Computed values

At the DFT-r2SCAN level, YRu2P2 in I4/mmm (+3.38% shear strain between [100] and [001]) shows a mean nearest-neighbour distance of 2.475 Å, a d_min(P–first shell) of 2.330 Å and a distance from P to its farthest first-shell neighbor of 2.416 Å.

At the r2SCAN+rVV10 level, KPuBr4 in C2/m shows an atomic volume of 36 Å³/atom.

At the DFT-r2SCAN level, SrZn2Si2 in I4/mmm shows an atomic volume of 19 Å³/atom.

At the HSE06+SOC level, the In₀.₈₁₂₅Ga₀.₁₈₇₅As₀.₅P₀.₅/InP heterojunction, coherently strained to (001)-oriented InP shows an electron barrier from the first layer into the second layer of 0.184 eV, a hole barrier from the first layer into the second layer of 0.262 eV, a calculated energy gap of the first layer of 0.938 eV and a calculated energy gap of the second layer of 1.384 eV.

At the r2SCAN+U level, BaMnAsO₆ in P312 (at 600 K) shows a phonon frequency at which cumulative κ_lat reaches 50% of the total of 61 cm^-1 and a phonon frequency at which cumulative κ_lat reaches 90% of the total of 168 cm^-1.

According to DFT-HSE06, a neutral Vac_Te center (next to 3 Mo) in SnMoTe₄ in P-6m2 (24-atom cell) has an electronic density of states near the Fermi level (within about 0.4 eV) of 0.415 states/eV per atom.

At the DFT-r2SCAN level, LaZr2F11 in Ibam shows a convex hull distance ΔE_hull of 11 meV per atom, a cohesive energy of 5.95 eV atom⁻¹ and a theoretical density of 3.99 g/cm^3.

According to DFT (LDA), CB4Cl6O in R3m has an atomic volume of 19 Å³/atom. Measurements on it find a volume of 22.69 Å³/atom (292 K, diffraction).

According to optPBE-vdW, Pt₃Tl in Pm-3m has a transverse acoustic velocity vT in polycrystalline form of 1.534 km s⁻¹ and a Debye temperature from elastic constants of 198.7 K.

According to DFT-r2SCAN, the Fe₂TcGa(112) surface in I4/mmm has a work function φ of 4.7 eV.

According to DFT-r2SCAN, K₆CdO₄ in P6₃mc has a static dielectric constant κ of 9.

At the r2SCAN+rVV10 level, BaSrMgP2 in Cmc21 shows a convex hull distance ΔE_hull of 0.0 meV per atom, a cohesive energy of 3.86 eV atom⁻¹ and a theoretical density of 3.66 g/cm^3.

At the DFT-HSE06 level, K₄As₂O₇ in C2/c shows a calculated Eg (direct) of 5.50 eV and a calculated SOC-corrected band gap of 5.48 eV.

At the DFT-HSE06 level, SnTe₂ in Ibam shows a calculated energy band gap of 0.6 eV.

According to DFT-r2SCAN, HfTi₂W in Fm-3m has a formation energy of 0.1 eV atom⁻¹.

According to r2SCAN+rVV10, NiPdAu₂Bi₆ in P2₁/c has an average net Bader charge per Ni atom of -0.30 e, an average net Bader charge per Pd atom of -0.39 e, an average net Bader charge per Au atom of -0.60 e and an average net Bader charge per Bi atom of 0.32 e.

At the DFT-r2SCAN level, YMgIn in P-62m shows an ωp (E ∥ a) of 1.3 eV and a Drude plasma energy ħω_p in the c direction of 2.3 eV.

According to PET-OMAD-S+D3(BJ) (machine-learned potential), Na₂Bi₂O₂SSe in P4mm (-0.75% uniaxial strain along [001]) has an atomic volume of 18 Å³/atom.

At the DFT-r2SCAN level, BaSrCa₂Pd in P4/mmm shows a rigidity modulus of 11.6 GPa, a Young's modulus E of 29.6 GPa, a Poisson's ratio ν of 0.28, a theoretical density of 3.29 g/cm^3, a K of 22.1 GPa and an AU of 0.01.

At the DFT-r2SCAN level, Mn₃Al in I4/mmm shows a magnetic moment of 0.5 Bohr magnetons per atom.

According to DFT-PBEsol, HfRuCuSi₂ in I-4m2 (+2.25% biaxial strain in the (001) plane) has a calculated energy band gap of 0.0 eV.

At the r2SCAN+rVV10 level, N2H7I in Pbcn shows an average net Bader charge per N atom of -1.18 e, an average net Bader charge per H atom of 0.44 e and an average net Bader charge per I atom of -0.74 e.

According to SevenNet-0 (machine-learned potential), RhGa4 in P-421c (remark: doubtful: it relaxed to a cell whose proportions differ from the given one's by over 8%) has a formation energy of -0.4 eV atom⁻¹.

At the DFT-PBEsol level, Ti₆RuRh in I4/mmm shows an electronic density of states near the Fermi level (within about 0.2 eV) of 1.242 states/eV per atom, a GH of 69.75 GPa, an E_VRH of 181.9 GPa, a C11 of 237.6 GPa, a C12 of 131.2 GPa and a C13 of 112.8 GPa.